Simulation summary

## TaW₄MoN₆ (tantalum tungsten molybdenum nitride) (P6̄m2, no. 187)
MS0 results
electronic DOS in a window of about ±0.4 eV centered on the Fermi energy: 0.468 states/eV per atom

## C₉H₁₀N₄O₃ (P1̄, no. 2)
r²SCAN+rVV10 shifted to the HSE06 gap results
refractive index for 589 nm light polarised at an angle of 43° to the a-axis: 1.47
589 nm refractive index along an indicatrix axis inclined at 21° to b: 1.78
principal refractive index at 589 nm (axis inclined 34° to c): 1.92

## SnNbF₇ (tin niobium fluoride) (P2₁/m, no. 11), F vacancy (VF), on the 2e position, fractional coordinates 0.38, 0.25, 0.42
r²SCAN+rVV10 with HSE06 band edges results
remark: By its imaginary polar vibration the perfect crystal would distort at 0 K, and these numbers are for the undistorted form
zero-phonon line for hole capture in charge state 0: 3.34 eV
reorganization energy for hole capture by the q = 0 defect: 1.35 eV
average phonon energy ⟨ħω⟩ for hole trapping at a defect of charge 0: 57 meV
lower bound on the Huang–Rhys factor S for hole capture in charge state 0: 23.6
classical hole capture barrier from the configuration coordinate diagram (initial charge 0): 0.74 eV
photoluminescence peak energy for radiative recombination of a valence-band hole with the defect in charge state 0: 1.99 eV

## Bi₂CLa₆N (Fm3̄m, no. 225)
r²SCAN+rVV10 results
λ_dip (reflectance): 530 nm
reflectance at the dip: 22 %

## K3InNp2O9 (P-3m1)
HSE06 results
calculated bandgap energy: 3.32 eV

## BaPb2TeO6 (P21/c)
r²SCAN results
Bader volume averaged over Ba sites: 24.4 Å^3
Bader volume averaged over Pb sites: 23.5 Å^3
Bader volume averaged over Te sites: 8.6 Å^3
Bader volume averaged over O sites: 14.6 Å^3

## Li₂PdSb (lithium palladium antimonide) (F4̄3m, no. 216), (111) slab, terminated by Li over Sb
r²SCAN results
E_vac − E_F: 2.97 eV

## AsIrTe (Pca2₁, no. 29), -0.75% [010] uniaxial strain
TASK results
hole eff. mass (directional harmonic avg.): 0.320 mₑ
median photon energy of the optical transitions: 4.231 eV

## Ba-Pt-Zn-Sn compound Ba₂Pt₃ZnSn₄ (P4̄m2, no. 115)
r²SCAN results
density: 9.52 g/cc

## AsN₆PZn₄ (Cm, no. 8)
PBEsol results
⟨ε_∞⟩: 5.881
orientationally averaged refractive index in the long-wavelength limit: 2.425

## CaScGe₂ (calcium scandium germanide) (Amm2, no. 38)
r²SCAN results
bulk modulus B: 69 GPa

## Cs₃NaTe₂ (cesium sodium telluride) (Ibam, no. 72)
r²SCAN+rVV10 results
electron DOS mass m_de: 0.30 mₑ
effective density of states for electrons at T = 300 K: 4.1e+18 cm⁻³
energy distance from the lowest conduction band to the next: 0.58 eV
effective mass of holes: 2.2 mₑ
effective hole mass for density of states calculations: 4.1 mₑ
valence-band effective DOS at 300 K: 2.1e+20 cm⁻³

## K₂WO₄ (potassium orthotungstate) (C2/m, no. 12)
AM05 results
cell volume per atom: 18.9 Å3/atom
observed: volume = 18.36 Å³/atom (diffraction)

## CaCu5-type Cu₅Eu, Eu-151 Mossbauer data
r²SCAN results
Eu isomer shift relative to EuF₃: -5.4 mm/s
Eu quadrupole interaction eQV_zz: 13.47 mm/s
principal EFG component V_zz at the Eu site: 10.7 ×10²¹ V/m²
EFG asymmetry parameter η at the Eu site: 0.00

## ISbTe₂Zn₄ (I4̄2m, no. 121)
r²SCAN results
net magnetic moment μ: 0.00 μB per atom

## Ca-Mg-Ni compound CaMg₅Ni₂ (Immm, no. 71)
r²SCAN results
Ni 3d electron count per atom (filled states): 9.2
normalized first moment of the occupied Ni 3d projected density of states about E_F: -1.45 eV

## HgMn₅S₂Te₄ (P3m1, no. 156)
PET-OMat-S (machine-learned potential) results
remark: not the ground state
polycrystalline shear modulus in the Voigt-Reuss-Hill approximation: 10.21 GPa
Young's modulus (Voigt–Reuss–Hill average): 27.85 GPa
elastic constant C11: 45.84 GPa
elastic constant C12: 23.68 GPa
elastic constant C13: 29.78 GPa
elastic constant C33: 51.88 GPa

## ZnAg2Mn2O6 (R-3)
HSE06 results
E_form: -1.17 eV/atom

## Pm3̄m Cu₃Au(100)/I4̄3d Y₂C₃(100)
r²SCAN+rVV10 results
work of separation: 2.47 J/m2
minimum interfacial distance: 1.97 angstrom
contact potential difference Φ(Cu₃Au) − Φ(Y₂C₃): 1.65 eV

## La6SnGe2Te3 (C2/m)
r²SCAN+rVV10 results
D(E_F) with spin-orbit interaction: 0.11 per eV per atom

## AsAuSb₂ (Cm, no. 8)
r²SCAN results
ω_p: 7.26 eV
root mean square (RMS) electron velocity on the Fermi surface: 11.9 ×10⁵ m/s
ρ_0 × λ: 11.5 ×10⁻¹⁶ Ω m²
ħω_p,min: 6.09 eV
largest principal plasma frequency: 8.58 eV
resistivity–mean free path product along the best axis: 8.45 ×10⁻¹⁶ Ω m²

## Ca₂Pt₅Ge₃ (calcium platinum germanide) (Ibam, no. 72)
r²SCAN results
interband ε_2 at 0.5 eV: 87
interband ε_2 at 0.75 eV: 57
interband ε_2 at 1 eV: 33
interband ε_2 at 1.25 eV: 25
interband ε_2 at 1.5 eV: 20
interband ε_2 at 2 eV: 15

## Hf-Ni-Ga compound Hf₂NiGa₃ (Cm, no. 8)
r²SCAN results
bulk modulus B: 141 GPa

## Mo₂SSe₂Te₅W₂ (Pm, no. 6)
rVV10 results
remark: doubtful: it relaxed to a cell whose proportions differ from the given one's by over 8%
E_form: -0.27 eV/atom

## glassy Si₃₇O₄₀.₉N₂₂
r²SCAN+rVV10 results
remark: a learned potential made the glass
isochoric specific heat capacity from harmonic phonons at 500 K: 0.964 J/(g K)
isochoric specific heat capacity from harmonic phonons at 600 K: 1.03 J/(g K)

## hexagonal molybdenum monophosphide, +3.6% [112̄0]/[0001] shear strain
LDA results
lowest zone-centre optic mode frequency (negative when imaginary): 382.1 cm-1

## Ti7Sn (I4/mmm)
PBEsol results
density: 5.504 g/cc
average nearest-neighbor distance ⟨d_NN⟩: 2.694 angstrom
lattice parameter a: 4.668 angstrom
c-axis lattice parameter: 12.56 angstrom
average distance from the Ti site to its first coordination shell: 2.934 angstrom

## CdO₁₂S₃Ti (R3c, no. 161)
HSE06 results
calculated bandgap energy: 4.02 eV

## beta-aluminium trifluoride, O-for-F substitution (OF), 4c position, (x, y, z) = (0, 0.03, 0.25)
DD-RSH-CAM results
E(+/0) - E_VBM: 5.68 eV
E_CBM - E(+/0): 9.96 eV
E(0/−) - E_VBM: 9.31 eV
E_CBM - E(0/−): 6.33 eV

## Cd2OSe (I-42d)
HSE06 with spin-orbit coupling where it matters, averaged at 300 K, over all directions results
avg. m_h* at the HSE06 level: 1.15 mₑ

## BrSeSrTl (R3m, no. 160)
r²SCAN+rVV10 results
hole effective mass in the ab plane: 1.4 mₑ
hole effective mass along c: 0.49 mₑ

## Pd (palladium) (Fm3̄m, no. 225), dilute limit of Pt doping
r²SCAN results
remark: it replaces Pd
heat of solution with respect to the pure elemental solute: -0.10 eV
ΔH_sol at saturation: 0.02 eV
solute-induced volume change: 0.2 Å³ per solute atom
solute magnetic moment: 0.5 μB